Computed values

NiPtCo2Fe2(10-10) surface (P-3m1, #164), 7.0 Å film by HSEsol (remark: doubtful: the cells may differ in a second way, such as a distortion that only some of them made, so their differences needn't come from the stated change) -> net spin moment 1.88 μ_B/atom
ZnPr2BaO5 (I4/mcm, #140) by DFT-r2SCAN -> square root of the per-axis mean-square displacement (MSD) of Ba at 0 K 0.038 angstrom, square root of the per-axis mean-square displacement (MSD) of Pr at 0 K 0.031 angstrom, square root of the per-axis mean-square displacement (MSD) of Zn at 0 K 0.039 angstrom, square root of the per-axis mean-square displacement (MSD) of O at 0 K 0.062 angstrom
MnBaF6 (R-3m, #166) by r²SCAN+U -> net spin moment 0.38 μ_B/atom
SrBaSeTe (R3m) by DFT-r2SCAN -> CBM effective mass 0.39 m0
NH6AsO4 (I-42d) by DFT-r2SCAN -> mean atoms-in-molecules (AIM) charge on N -1.19 e, mean atoms-in-molecules (AIM) charge on H 0.56 e, mean atoms-in-molecules (AIM) charge on As 2.83 e, mean atoms-in-molecules (AIM) charge on O -1.25 e
cubic VN(100)/monoclinic As2Se3(010) junction by r²SCAN+rVV10 -> shortest interfacial contact distance 2.67 angstrom, interfacial dipole shift -0.683 eV
Ga2Ti3N (P4132, #213) by DFT-r2SCAN -> Im ε_inter at ħω = 3 eV 14, Im ε_inter at ħω = 5 eV 13
berndtite (SnS2) (P-3m1, #164), S on the Sn site (S(Sn)) by DD-RSH-CAM (remark: further charges may be stable) -> emission FWHM at 300 K for electron capture in charge state +1 0.36 eV
HfMoWC2 (R3m) by DFT-PBEsol -> min. optical phonon freq. at Γ (imag. as negative) 97.51 1/cm
TiCu4S4 (I-42m, #121) by DFT-r2SCAN -> highest polar longitudinal optical phonon frequency 455 1/cm
AlAgSe2 (R-3m, #166) by DFT-r2SCAN -> V/N 23.2 Å^3/atom; vs observed: AlAgSe2 (I-42d): volume 23.83 Å³/atom (diffraction)
SnCu2Pt5 (Pbam, #55) by DFT-r2SCAN -> unscreened free-carrier plasma energy ħω_p 4.02 eV, smallest eigenvalue of the unscreened plasma frequency tensor 3.60 eV, lowest plasmon energy ħω_pl 20.29 eV, localized surface plasmon resonance quality factor −ε_1/ε_2 at 633 nm 0.59, solar absorptivity of the opaque material 32 %, luminous transmittance of a 10 nm thick film 23 %
CaIrO3-type MgGeO3, -0.5% biaxial strain in the (100) plane by DFT-PBEsol -> V/N 9.1 Å^3/atom; vs observed: unstrained MgGeO3 (C2/c): volume 10.88 Å³/atom (293 K, diffraction)
Ag2BaS2 (P-3m1, #164), free carriers (electrons) by HSE06+SOC -> absolute Seebeck coefficient S(T = 600 K) at doping level N = 1e+18 cm⁻³ -391 μV/K, absolute Seebeck coefficient S(T = 600 K) at doping level N = 1e+19 cm⁻³ -202 μV/K, absolute Seebeck coefficient S(T = 600 K) at doping level N = 1e+20 cm⁻³ -67 μV/K
InCu3Au4 (I4/mmm, #139), +2.4% uniaxial strain along [100] by DFT-r2SCAN (remark: doubtful) -> energy relative to the unstrained structure -0.140 meV/atom
tetragonal ZrSrO3 (I4/mcm, #140) by DFT-r2SCAN -> energy separation between the two highest valence bands 0.00 eV
Tl2Au2P2Se6 (C2/m) by r²SCAN+SOC (remark: The undoped crystal's own electrons and holes change the coefficient by 10 μV/K or more up to 10¹⁸ per cm³ at 900 K, and the second set's often at heavier doping and lower temperature too. Those values hang on the gap, and on giving electrons and holes the same relaxation time. r2SCAN usually makes a gap too narrow. HSE06 gives these bands a gap of 1.55 eV) -> σ/τ (undoped, 600 K) 0.00018 ×10¹⁸ per Ω m s, σ/τ (undoped, 900 K) 0.012 ×10¹⁸ per Ω m s
AuSO4 (I-4, #82) by r²SCAN+D4 -> heat of formation -0.84 eV/atom
Ba4Y2Cu6O13 (Fmmm) by DFT-r2SCAN -> splitting between the top valence band and the next same-spin band 0.00 eV
Bi2ScS4Cl(010) surface (C2/m, #12), 9.8 Å film by r²SCAN+D3(BJ)-ATM -> E_vac − E_CBM 4.76 eV
C8H8Br2O2 (P21/c, #14) by r²SCAN+rVV10 -> energy above the ground-state hull 279 meV/atom, E_coh per atom 4.62 eV/atom, crystallographic density D_x 2.16 g cm⁻³
TiMo2B2 (P4/mbm), (201) surface by DFT-r2SCAN -> adsorption energy E_ads of O at the r2SCAN level -1.903 eV
GaZnIrSc (F-43m, #216) by DFT-r2SCAN -> lightness in the CIE L*a*b* color space 73, redness (a*) -1, CIELAB b* -2, CIELAB chroma C* 3
Nb5Ti(10-12) surface (P-3m1, #164) by r²SCAN+rVV10 -> work function 4.64 eV